{"compound": "C4H8CaO10P2", "space_group": "P2/c", "method": "r2SCAN+rVV10", "remark": "has imaginary modes; without LO-TO splitting", "ω_max(Γ) [cm-1]": 3134}
{"compound": "ordered Ga2Sb0.5As0.5Bi", "space_group": "I-4", "method": "PBEsol", "volume per atom [Å3/atom]": 28.4}
{"compound": "La2N2S", "space_group": "C2/c", "method": "HSE06 + SOC", "ni at 600 K [cm^-3]": 7.5e+14, "ni at 900 K [cm^-3]": 1e+17}
{"compound": "ordered GaTe0.25S0.75", "space_group": "P1", "method": "HSE06+D3(BJ)", "calculated electronic band gap [eV]": 1.86}
{"compound": "ordered SnSi2.5Ge1.5C2", "space_group": "R3m", "system": "at 1 GPa", "method": "GFN1-xTB (tight binding)", "D(E) averaged from about 0.4 eV below to about 0.4 eV above EF [states/eV per atom]": 0.227}
{"compound": "Ho2Si4CN6", "space_group": "P21/c", "system": "substitutional P on the C site", "method": "r2SCAN with HSE06 band edges", "remark": "further charges may be stable; 4f levels left out", "E(+1/0) - E_VBM [eV]": 3.80, "E_CBM - E(+1/0) [eV]": 0.62}
{"compound": "Zr4CN", "space_group": "Imma", "system": "(011) surface, ending in 4 Zr over C2N", "method": "r2SCAN", "electron work function [eV]": 3.90}
{"compound": "RaBiBS4", "space_group": "C2/m", "method": "r2SCAN+rVV10", "density-of-states mass of conduction electrons [m0]": 3.3, "CB effective density of states at 300 K [cm^-3]": 1.5e+20, "energy distance from the lowest conduction band to the next [eV]": 0.05, "hole effective mass [m0]": 1.2, "hole DOS effective mass [m0]": 1.6, "effective density of states in the valence band at 300 K [cm^-3]": 5.3e+19}
{"compound": "CH8N10", "space_group": "P-1", "method": "r2SCAN+rVV10", "average QTAIM charge of C [e]": 1.81, "average QTAIM charge of H [e]": 0.46, "average QTAIM charge of N [e]": -0.55}
{"compound": "hexagonal Pd2Si", "method": "PBEsol", "volume per atom [Å3/atom]": 13.9, "experiment": "volume 13.94 Å³/atom (diffraction)"}
{"compound": "melt-quenched amorphous Nb-Zr-Te-O (cation ratio Nb:Zr:Te = 58:18:24)", "method": "r2SCAN+rVV10", "remark": "a learned potential made the glass", "mean Born effective charge of niobium [e]": 6.16, "mean Born effective charge of oxygen [e]": -2.45, "mean Born effective charge of tellurium [e]": 4.42, "mean Born effective charge of zirconium [e]": 5.67}
{"compound": "AgZn3", "space_group": "Cmcm", "method": "r2SCAN", "CIELAB lightness": 86, "CIELAB a*": -2, "b* value": -6, "CIELAB chroma C*": 6}
{"compound": "IrAgZn2", "space_group": "Fm-3m", "method": "r2SCAN", "average Bader volume of Ir [Å3]": 20.1, "average Bader volume of Ag [Å3]": 15.4, "average Bader volume of Zn [Å3]": 10.9}
{"compound": "C10H14MgN4O8", "space_group": "P-1", "system": "at 1 GPa", "method": "OFR2", "remark": "doubtful", "hole effective mass (harmonic mean over directions) [m0]": 7.700}
{"compound": "CoP3O9", "space_group": "Pccn", "method": "r2SCAN+U", "maximum local spin magnetic moment μ_spin within a sphere [μB]": 3.09, "average spin splitting within 1 eV below the valence band maximum [eV]": 0.013, "average spin splitting within 1 eV above the conduction band minimum [eV]": 0.002, "E(best non-AM order) − E(best AM order) [meV per magnetic atom]": -0.1}
{"compound": "CaNi2P2 (101)", "space_group": "I4/mmm", "system": "terminated by half a plane of Ca, with Ni beneath", "method": "r2SCAN", "electron work function [eV]": 2.32}
{"compound": "MgZr2Al", "space_group": "P4/mmm", "method": "r2SCAN", "minimum Zr–Al interatomic distance [angstrom]": 2.94, "smallest magnesium–magnesium separation d_min [angstrom]": 3.02}
{"compound": "RbTlCdF4", "space_group": "I4mm", "method": "r2SCAN + SOC", "electronic band gap at the r2SCAN+SOC level [eV]": 4.28}
{"compound": "fluorite-type NiSi2 (111)", "system": "Si-terminated, with Ni beneath", "method": "r2SCAN", "scalar surface stress ½ Tr f (positive if tensile) [N/m]": 2.0}
{"compound": "SrFeZnP", "space_group": "P4/nmm", "method": "r2SCAN+rVV10", "ωp [eV]": 4.05, "vF,rms [×10⁵ m/s]": 5.38, "ρλ [×10⁻¹⁶ Ω m²]": 20.7, "lowest Drude plasma frequency [eV]": 1.44, "max. plasma freq. [eV]": 4.85, "resistivity scaling figure of merit ρλ for the best axis [×10⁻¹⁶ Ω m²]": 15.4}
{"compound": "LaNb8O14", "space_group": "Pbam", "method": "r2SCAN", "elastic stiffness constant C44 [GPa]": 116, "elastic stiffness constant C55 [GPa]": 125, "elastic stiffness constant C66 [GPa]": 120}
{"compound": "HfTiMn", "space_group": "Imma", "method": "r2SCAN", "magnitude of ms(Hf) with SOC [μB]": 0.61, "magnitude of ms(Ti) with SOC [μB]": 0.76, "magnitude of ms(Mn) with SOC [μB]": 3.12, "net spin magnetic moment including spin–orbit interaction [μB per formula unit]": 1.02}
{"compound": "ordered Sn0.5Ge0.5", "space_group": "P3m1", "method": "LDA", "D(E) averaged from about 0.2 eV below to about 0.2 eV above EF [states/eV per atom]": 0.154}
{"compound": "Fr2RbTaTe4", "space_group": "I-42m", "method": "r2SCAN+rVV10", "Rb 4p PDOS per atom integrated over occupied states": 6.0, "VBM-referenced center of mass of the occupied Rb 4p partial DOS [eV]": -10.98, "Ta 5d PDOS per atom integrated over occupied states": 3.7, "VBM-referenced center of mass of the occupied Ta 5d partial DOS [eV]": -1.65, "Te 5s PDOS per atom integrated over occupied states": 1.8, "VBM-referenced center of mass of the occupied Te 5s partial DOS [eV]": -9.80}